First-principles data

Ba2HfIrO6 (Fm-3m) by r²SCAN (remark: metallic, and in good metals electrons carry most of the heat) → bulk over shear modulus 2.01, longitudinal sound speed 5.82 km/s, transverse sound speed 3.18 km/s, mean sound speed 3.55 km/s, Debye temperature 442 K, minimum lattice thermal conductivity 1.2 W/(m K)
orthorhombic Sc<sub>2</sub>SeS<sub>2</sub> (Immm), missing Se atom by r2SCAN with HSE06 band edges (remark: further charges may be stable) → transition level above valence band (+2/+1) 1.90 eV, transition level below conduction band (+2/+1) 0.23 eV
Cu6Al5 (Cmmm) by r²SCAN → resistivity times mean free path along worst axis 15.3 ×10⁻¹⁶ Ω m²
orthorhombic ScZrCo (Cmc2<sub>1</sub>) by r²SCAN → mean Bader basin volume (Sc) 13.3 Å³, mean Bader basin volume (Zr) 19.9 Å³, mean Bader basin volume (Co) 24.8 Å³
orthorhombic CsTmZnSe<sub>3</sub> (Cmcm) by r2SCAN+rVV10 → nearest neighbours (Zn–Se) 2.42 Å, nearest neighbours (Tm–Se) 2.82 Å, nearest neighbours (Cs–Se) 3.60 Å
tetragonal BeCuAgGeS<sub>4</sub> (I-4) by PET-MAD-S 1.6 (machine-learned potential) → lowest optical phonon at the zone centre (negative if imaginary) 68.81 cm⁻¹
K4MnBr6 (R-3c) by r2SCAN+U+rVV10 and HSE06 → static dielectric constant 6
hexagonal LaPt<sub>2</sub>Al<sub>3</sub>(11-20) surface (P6/mmm) by r²SCAN → work function 3.9 eV
VPd3Pt2 (Cmmm) by r²SCAN → field gradient Vzz (V) 3.26 ×10²¹ V/m², quadrupole coupling size (V) 4.09 MHz, highest NQR line (V) 0.875 MHz
rutile HfO<sub>2</sub> (P4<sub>2</sub>/mnm) by r2SCANh → volume 13 Å³/atom; vs observed: HfO2 (P21/c): volume = 11.53 Å³/atom (diffraction)
tetragonal Y<sub>2</sub>HfPt<sub>4</sub>Ga<sub>3</sub> (P-4m2) by r²SCAN → states at the Fermi level 0.63 per eV per atom
Ag2Sc2TiS6 (P-31m) by HSE06 + spin-orbit coupling → undoped conductivity over relaxation time (a, 600 K) 6.2e-05 ×10¹⁸ per Ω m s, undoped conductivity over relaxation time (a, 900 K) 0.0069 ×10¹⁸ per Ω m s, undoped conductivity over relaxation time (c, 600 K) 3.9e-05 ×10¹⁸ per Ω m s, undoped conductivity over relaxation time (c, 900 K) 0.0055 ×10¹⁸ per Ω m s